Computed values

Compound & Space group & Case & Method & Remark & Result & experiment \\
\hline
Li$_{2}$SnSe$_{2}$ & P$\bar{3}$m1, No. 164 & - & HSEsol & - & theoretical least direct gap 1.49 eV; density 4.48 g/cm³; energy above competing phases 65 meV/atom & - \\
B2CTe & P3m1 & sheet, 1 layer & rev-vdW-DF2 & - & cleavage energy 0.59 J/m2 & - \\
Ni$_{2}$Cu$_{3}$(001) surface & Immm, No. 71 & film thickness 18.6 Å & vdW-DF-C09 & doubtful & density of states within about 0.2 eV of the Fermi level 0.833 states/eV per atom & - \\
La$_{2}$Pt$_{2}$AsP & P$\bar{3}$m1, No. 164 & - & DFT (r2SCAN) & - & density 9.78 g/cm³; energy above competing phases 9 meV/atom; cohesive energy 5.75 eV/atom; states at Fermi level 0.24 per eV per atom & - \\
HfZrO$_{4}$ & P$\bar{4}$m2, No. 115 & N$_{O}$ (next to 2 Hf), -1% equibiaxial strain parallel to (001), N doping level 12.5% & SCAN & - & net spin moment of the cell 1 μB; largest spin moment on one atom 0.493 μB & - \\
RbOCN & P4mm, No. 99 & - & hybrid DFT (HSE06) & - & theoretical band gap 5.66 eV & - \\
β-Fe$_{2}$O(PO$_{4}$) & I4$_{1}$/amd, No. 141 & - & DFT (PBE) & - & volume 11.5 Å³/atom & volume 11.13 Å³/atom (17 K, diffraction) \\
Li5BCH2 & P-6m2 & - & DFT (r2SCAN) & - & formation energy -0.33 eV/atom & - \\
U$_{4}$Os$_{7}$Ge$_{6}$ & Im$\bar{3}$m, No. 229 & - & DFT (r2SCAN) & - & volume 17.1 Å³/atom & - \\
BaCo$_{3}$O$_{6}$ & P6$_{3}$/m, No. 176 & transition: Néel & r2SCAN linear response, Monte Carlo & - & Néel temperature by linear response 58 K & - \\
Be$_{2}$B$_{2}$PN$_{5}$ & C2, No. 5 & - & DFT (r2SCAN) & - & magnetic moment 0.00 μB/atom & - \\
TiSn3S8 & R-3m & Sb substituting for Sn, 1 in 12 & DFT (PBE) & - & lattice constant a 7.477 Å; lattice constant c 17.61 Å; mean distance from the doped site to its 6 nearest neighbours 2.613 Å; change in volume per atom 0.229 % & - \\
Cs2Na(BF4)F2 & Pc & - & DFT (r2SCAN) & - & bulk modulus 25 GPa & - \\
SrYNi$_{2}$P$_{2}$ & P6$_{3}$/mmc, No. 194 & - & DFT (r2SCAN) & - & resistivity at 300 K of a square wire 8 nm wide in r2SCAN 23.4 μΩ cm & - \\
TiRhNiAl & P4mm, No. 99 & - & MACE-MPA-0 (machine-learned potential) & - & elastic constant C44 77.13 GPa; Poisson's ratio (Hill average) 0.361; longitudinal speed of sound in a polycrystal 5.904 km/s; transverse speed of sound in a polycrystal 2.754 km/s; elastic Debye temperature 387.6 K & - \\
Cs$_{2}$CaSnBr$_{6}$ & P4/mmm, No. 123 & - & HSE06@PBE & - & theoretical band gap 1.79 eV & - \\
NbPd2 & Immm & - & r2SCAN+rVV10 & - & magnetic moment 0.00 μB/atom & - \\
ScInN$_{2}$ & I$\bar{4}$2d, No. 122 & - & GW (G₀W₀@PBE) & - & theoretical smallest direct gap 3.064 eV & - \\
InAl3As4 & Pmn21 & - & hybrid DFT (HSE06) & - & theoretical band gap 2.08 eV & - \\
InAl$_{2}$PAs$_{2}$ & I$\bar{4}$m2, No. 119 & - & PET-OMAD-S (machine-learned potential) & without LO-TO splitting & highest zone-center phonon 396 cm-1 & - \\
Zn4KAs3 & R3m, #160 & - & r2SCAN+rVV10 & - & magnetic moment 0.00 μB/atom & - \\
RhCuH$_{2}$ & P$\bar{6}$m2, No. 187 & - & DFT (r2SCAN) & - & density 9.09 g/cm³; energy above competing phases 90 meV/atom; cohesive energy 3.43 eV/atom; states at Fermi level 0.41 per eV per atom & - \\
Ba3V2O8 & R-3m & - & DFT (PBE) & - & density 5.03 g/cm³; cohesive energy 6.08 eV/atom & density 5.14 g/cm³ \\
GeSi$_{5}$ & Cmc2$_{1}$, No. 36 & V$_{Si}^{×}$ (site 2 of 5), calculated in a cell of 36 atoms & DFT (r2SCAN) & doubtful: the moment doesn't fit the electron count, so bands are partly filled on this k-mesh & net spin moment of the cell 1.558 μB; largest spin moment on one atom 0.229 μB & - \\
AgCd$_{2}$AlSe$_{4}$ & I$\bar{4}$2m, No. 121 & - & hybrid DFT (HSE06) & - & theoretical band gap 1.85 eV & - \\
BaCu2S2 & P-3m1 & - & r2SCAN+rVV10 & - & formation energy -1.05 eV/atom & - \\
half-Heusler ScAuSn & F$\bar{4}$3m, No. 216 & - & WC & - & theoretical band gap 0.16 eV & - \\
Li2BaCaN2 & Pmn21 & - & DFT (r2SCAN) & - & density 3.73 g/cm³; energy above competing phases 21 meV/atom; cohesive energy 3.45 eV/atom & - \\
rock-salt ZrN & - & [001] axis strained by +2.25%, remaining dimensions unchanged & PET-OMAD-S (machine-learned potential) & without LO-TO splitting & highest zone-center phonon 492 cm-1 & - \\
ScNbO4 & Pnc2 & - & DFT (r2SCAN) & - & highest vibration at Γ, without the longitudinal shift 844 cm⁻¹; strongest Raman line between 120 and 400 cm⁻¹ 298 cm⁻¹; scattering efficiency of the strongest Raman line between 120 and 400 cm⁻¹ 112.2 10⁻⁹ per cm and steradian; scattering efficiency of all the Raman lines between 120 and 400 cm⁻¹, longitudinal ones aside 562.8 10⁻⁹ per cm and steradian; share of the strongest Raman line between 120 and 400 cm⁻¹ in the spectrum's area 7 % & - \\
LiMg$_{2}$O$_{2}$ & R$\bar{3}$m, No. 166 & - & r2SCAN+rVV10 & - & least plasma energy over polarisations 0.33 eV; share of sunlight that a flat surface absorbs 59 %; plasmonic quality −ε1/ε2 at 633 nm 0.26; reflectance at 633 nm 47 %; transmittance of daylight through a film 10 nm thick 73 %; contrast of the reflectance between polarisations at 633 nm 35 points & - \\
Cs$_{2}$PbHgF$_{6}$ & Fm$\bar{3}$m, No. 225 & - & hybrid DFT (HSE06) & - & theoretical least direct gap 4.33 eV; density 6.16 g/cm³; energy above competing phases 0 meV/atom & - \\